Simulation summary

Crystal; Symmetry; Method; Remark; Formation energy from the elements [eV per atom]; experimental value
monoclinic LiSr2PuO6; P21/c; DFT-r2SCAN; -; -2.82; -
trigonal LiSnGaF6; P312; optB88-vdW; doubtful: it includes the strain energy of another functional's geometry; -2.77; -
orthorhombic RhPb2; Cmce; DFT-r2SCAN; -; -0.12; -
TiRu3O6; P1; r2SCAN+U; -; -1.60; -
orthorhombic Ti2Hf2CN3; Imm2; OFR2; doubtful: it includes the strain energy of another functional's geometry; -1.77; -
monoclinic K3LaBr6; C2/m; MACE-MPA-0+D3(BJ) (machine-learned potential); -; -2.13; -
tetragonal Pt8Zr; I4/mmm; DFT-PBEsol; -; -0.51; -
Y3SbS2; P-3m1; DFT-r2SCAN; -; -1.93; -
rhombohedral CsGaS2; R-3m; PET-MAD-S 1.6 (machine-learned potential); -; -0.95; -
cubic Fe3Si (triiron silicide); Fm-3m; DFT-r2SCAN; -; -0.20; formation enthalpy -93.8 kJ/mol (298 K)
tetragonal In2AlSe4; P-42c; MS-PBEl; -; -0.54; -
tetragonal Ba2Ag4CuGe3; P-4m2; DFT-PBEsol; -; -0.26; -
orthorhombic NdTiTe3; Pnma; r2SCAN+rVV10; -; -1.23; -
hexagonal iron monogermanide; -; DFT (LDA); -; -0.16; -
Bi2O2Se; I4/mmm; DFT-r2SCAN; -; -1.05; formation enthalpy -438 kJ/mol (at 298 K, from decomposition pressures)
MgMn4Sn; F-43m; DFT-r2SCAN; doubtful: a missing or small moment may come from starting with too little spin, or none; 0.53; -